Calculated properties

Task: estimate the DFT-r2SCAN result for Fe3Co8Be2Si3 (Pm-3m).
Answer: maximum on-site magnetic moment 2.88 Bohr magnetons, saturation magnetization 1.13 T, absolute DOS spin polarization at E_F 96 % and energy of the lowest non-ferromagnetic order relative to the ferromagnetic state 129 meV per magnetic atom

Task: estimate the DFT-r2SCAN result for thortveitite-type chromium(II) diphosphate.
Answer: maximum on-site magnetic moment 3.09 Bohr magnetons, saturation magnetization 0.00 T and energy of the lowest non-ferromagnetic order relative to the ferromagnetic state -10 meV per magnetic atom

Q: What does DFT-r2SCAN give for Li2MnN2 (I-42d)?
A: The maximum on-site magnetic moment is 1.97 Bohr magnetons, the saturation magnetization is 0.00 T and the absolute DOS spin polarization at E_F is 0.0 %.

Q: What does r2SCAN+U+rVV10 give for chromium(II) iodide (Pnnm)?
A: The maximum on-site magnetic moment is 3.76 Bohr magnetons, the saturation magnetization is 0.46 T and the energy of the lowest non-ferromagnetic order relative to the ferromagnetic state is 20.3 meV per magnetic atom.
When CrI2 (Cmc21) is measured, the ordered moment is 2.95 μB (for Cr, 8 K, time-of-flight neutron powder diffraction).

Task: estimate the r2SCAN+U result for AlCrO3 (R3c).
Answer: maximum on-site magnetic moment 2.47 Bohr magnetons, saturation magnetization 0.77 T and energy of the lowest non-ferromagnetic order relative to the ferromagnetic state 8.4 meV per magnetic atom

Task: estimate the DFT-r2SCAN result for LiBaFeTe3 (Cmcm).
Answer: maximum on-site magnetic moment 3.47 Bohr magnetons, saturation magnetization 0.00 T and energy of the lowest non-ferromagnetic order relative to the ferromagnetic state -208 meV per magnetic atom

Q: What does PBE+U give for rhombohedral iron(III) fluoride?
A: The maximum on-site magnetic moment is 4.00 Bohr magnetons, the saturation magnetization is 0.00 T and the energy of the lowest non-ferromagnetic order relative to the ferromagnetic state is -173 meV per magnetic atom.
As measured, it has an ordered moment of 4.45 μB (rhombohedral, for Fe, neutron diffraction) and a saturation magnetisation of 0.004 T (300 K).

Q: What does DFT-r2SCAN give for Ti2CoH6 (Fm-3m)?
A: The maximum on-site magnetic moment is 0.41 Bohr magnetons, the saturation magnetization is 0.00 T, the absolute DOS spin polarization at E_F is 0.0 % and the energy of the lowest non-ferromagnetic order relative to the ferromagnetic state is -4.6 meV per magnetic atom.